{"compound": "rock-salt stannous selenide", "experiment": "volume 27.27 Å³/atom (diffraction)", "method": "r2SCAN", "volume [Å³/atom]": 27.2}
{"compound": "LaAlGe (lanthanum aluminum germanide)", "space_group": "I4₁md, No. 109", "experiment": "volume 23.23 Å³/atom (diffraction)", "method": "r2SCAN", "volume [Å³/atom]": 23.6}